tetragonal Ba2Pt5Si (space group I4mm, No. 107) by DFT-r2SCAN -> field gradient Vzz (Ba) 18.5 ×10²¹ V/m², field gradient's asymmetry (Ba) 0.24, quadrupole coupling size (Ba) 105 MHz, highest NQR line (Ba) 53.2 MHz
SnSb2O6 (space group C2/c) by DFT-r2SCAN -> volume 12.8 Å³ per atom
delafossite AgAlO2 (space group R-3m), -0.75% biaxial strain in the (10-10) plane by SCAN -> theoretical band gap 1.87 eV; vs expt.: unstrained AgAlO2 (R-3m): optical gap 3.6 eV (powder, diffuse reflectance)
Ca9O2F14 (space group P-3), at 300 K by DFT-r2SCAN -> lattice thermal conductivity (a) 2.7 W/(m K), lattice thermal conductivity (b) 2.7 W/(m K), lattice thermal conductivity (c) 2.8 W/(m K)
orthorhombic Ba3ZnB5O10(PO4) (space group Pmn2_1, No. 31) by DFT-r2SCAN -> strongest infrared line 914 cm-1, strongest infrared line's intensity 2132 km/mol, total infrared intensity 18192 km/mol, highest polar longitudinal frequency 1462 cm-1
trigonal TiS2 (space group P-3m1, No. 164) by HSE06+D3 -> theoretical least direct gap 1.07 eV, density 3.47 g/cm³, energy above competing phases -26 meV/atom; vs expt.: density 3.22 g/cm³ (293 K)
cubic LaH3, p-type carriers by HSE06+SOC -> highest power factor over relaxation time (with a coefficient of at least 100 microvolt per K, 900 K) 10 ×10¹⁰ W/(m K² s)
monoclinic Sr3Pd4Al7 (space group C2/m, No. 12) by DFT-r2SCAN -> states at the Fermi level 0.41 per eV per atom
double perovskite Sr2YNbO6 by r2SCAN, of the electrons alone, at long wavelengths -> refractive index 2.056, birefringence 0.010
trigonal Tl3NiMn2Cl9 (space group P-3m1, No. 164) by r2SCAN+U shifted to the HSE06 gap -> refractive index at long wavelengths 1.99, electronic permittivity 3.95, refractive index at 589 nm 2.05, birefringence at long wavelengths 0.001, birefringence at 589 nm 0.003, Abbe number 23
orthorhombic Mg5In (space group Cmmm, No. 65) by DFT-r2SCAN -> interband ε2 (3 eV) 4.0, interband ε2 (5 eV) 0.77
monoclinic ZrSe4 (space group P2_1, No. 4) by r2SCAN+rVV10 -> density 5.55 g/cm³, energy above competing phases 11 meV/atom, cohesive energy 4.34 eV/atom
rhombohedral Ti3VC2 (space group R-3m, No. 166), in the Ti3TaC2 lattice by DFT-HSE06 -> density of states within about 0.4 eV of the Fermi level 0.509 states/eV per atom
In2SeS (space group P3m1), electrons by r2SCAN+SOC (remark: The undoped crystal's own electrons and holes change the coefficient by 10 μV/K or more up to 10¹⁸ per cm³ at 900 K, and the second set's often at heavier doping and lower temperature too. Those values hang on the gap, and on giving electrons and holes the same relaxation time. r2SCAN usually makes a gap too narrow. HSE06 gives these bands a gap of 1.04 eV) -> Seebeck coefficient at 300 K (doping 1e+18 per cm³) -298 μV/K, Seebeck coefficient at 300 K (doping 1e+19 per cm³) -124 μV/K, Seebeck coefficient at 300 K (doping 1e+20 per cm³) -68 μV/K
triclinic SrCuO2(O2) (space group P-1, No. 2) by DFT-r2SCAN -> gap slope with pressure -22.1 meV/GPa, theoretical gap slope with log volume 1.29 eV, theoretical least direct gap slope with log volume 0.89 eV, log moment slope with log volume 2.47, hydrostatic bulk modulus 58.2 GPa
tetragonal Nb4VGe3 (space group I4/mcm, No. 140), neutral missing niobium atom by DFT-r2SCAN -> change of the net moment by a vacancy 0.00 μB
tetragonal MnSb2O4 (space group P4_2/mbc, No. 135) by r2SCAN+U -> rms displacement at 298 K (Mn, c) 0.088 Å, rms displacement at 298 K (Mn, perpendicular to c) 0.115 Å, rms displacement at 298 K (Sb, c) 0.101 Å, rms displacement at 298 K (Sb, perpendicular to c) 0.117 Å, rms displacement at 298 K (O, c) 0.099 Å, rms displacement at 298 K (O, perpendicular to c) 0.140 Å
orthorhombic Cu2CdGeSe2S2 (space group Fmm2, No. 42), electron transport by HSE06+SOC -> highest power factor over relaxation time (300 K) 1.8 ×10¹⁰ W/(m K² s), highest power factor over relaxation time (600 K) 7.3 ×10¹⁰ W/(m K² s), highest power factor over relaxation time (900 K) 16 ×10¹⁰ W/(m K² s)
orthorhombic Rb4PoO (space group Cmcm, No. 63) by r2SCAN+rVV10 shifted to the HSE06 gap -> refractive index at 589 nm (along a) 2.06, refractive index at 589 nm (along b) 2.16, refractive index at 589 nm (along c) 2.15
hexagonal Ta2Mn3Sn (space group P6_3/mmc, No. 194) by DFT-r2SCAN -> states at the Fermi level 0.55 per eV per atom
monoclinic ordered TiS0.5Te1.5 (space group Pm, No. 6) by rev-vdW-DF2 -> density of states within about 0.2 eV of the Fermi level 0.449 states/eV per atom
half-Heusler LiInSn, p-type carriers by HSE06+SOC -> Seebeck coefficient at 600 K (doping 1e+18 per cm³) -48 μV/K, Seebeck coefficient at 600 K (doping 1e+19 per cm³) -42 μV/K, Seebeck coefficient at 600 K (doping 1e+20 per cm³) 35 μV/K, Seebeck coefficient at 600 K (doping 1e+21 per cm³) 37 μV/K
foordite (SnNb2O6), chlorine substitutional on oxygen, Wyckoff site 8f, x = 0.07, y = 0.08, z = 0.59 by DFT-HSE06 -> transition level above valence band (+1/0) 1.96 eV, transition level below conduction band (+1/0) 0.55 eV, transition level above valence band (0/-1) 2.18 eV, transition level below conduction band (0/-1) 0.33 eV
half-Heusler YNiBi (space group F-43m) by GW (G0W0@PBE) -> theoretical smallest direct gap 1.093 eV
tetragonal NiPt6Cu (space group P4/mmm, No. 123) by r2SCAN+SOC -> magnetic anisotropy constant -0.20 MJ/m³, magnetic anisotropy energy -0.14 meV per magnetic atom
tetragonal Ag2InSnTe4 (space group I-42m, No. 121) by r2SCAN+rVV10 -> field gradient Vzz (Ag) -0.64 ×10²¹ V/m², field gradient's asymmetry (Ag) 0.00, field gradient Vzz (In) -1.12 ×10²¹ V/m², field gradient's asymmetry (In) 0.00, quadrupole coupling size (In) 20.9 MHz, highest NQR line (In) 3.48 MHz
rhombohedral AsAl2CNO (space group R-3m, No. 166) by DFT-HSE06 -> theoretical band gap 0.00 eV
cubic BaPo (space group Fm-3m, No. 225), temperature: 300 by DFT-r2SCAN -> lattice thermal conductivity in its best direction at 300 K by the Boltzmann equation in r2SCAN 5.58 W/(m K), mean lattice thermal conductivity with one isotope of each element at 300 K by the Boltzmann equation in r2SCAN 5.59 W/(m K), share of the heat-carrying phonons' scattering that is by four-phonon collisions at 300 K by the Boltzmann equation in r2SCAN 19.0 %, free path beyond which half of the heat is carried at 300 K by the Boltzmann equation in r2SCAN 31.0 nm, lattice thermal conductivity along a at 300 K by the Boltzmann equation in r2SCAN 5.58 W/(m K), lattice thermal conductivity along b at 300 K by the Boltzmann equation in r2SCAN 5.58 W/(m K)
orthorhombic Ag4ZnGa2 (space group Immm, No. 71) by DFT-r2SCAN -> interband ε2 (0.5 eV) 103, interband ε2 (0.75 eV) 68, interband ε2 (1 eV) 61, interband ε2 (1.25 eV) 38, interband ε2 (1.5 eV) 25, interband ε2 (2 eV) 15
trigonal Sr3Ag2Zn2Sb4 (space group P-3m1, No. 164) by PET-OMAD-S (machine-learned potential) -> lowest optical phonon at the zone centre (negative if imaginary) 30.27 cm⁻¹
tetragonal Ca2Pt4ZnSn3 (space group P-4m2, No. 115), neutral native zinc interstitial, 30-atom host supercell, chemical potentials taken from the elemental phases by DFT-r2SCAN -> formation energy 1.07 eV
cubic Sc2O3, sodium at an interstitial site by DD-RSH-CAM (remark: further charges may be stable) -> transition level above valence band (+1/0) 6.11 eV, transition level below conduction band (+1/0) 1.17 eV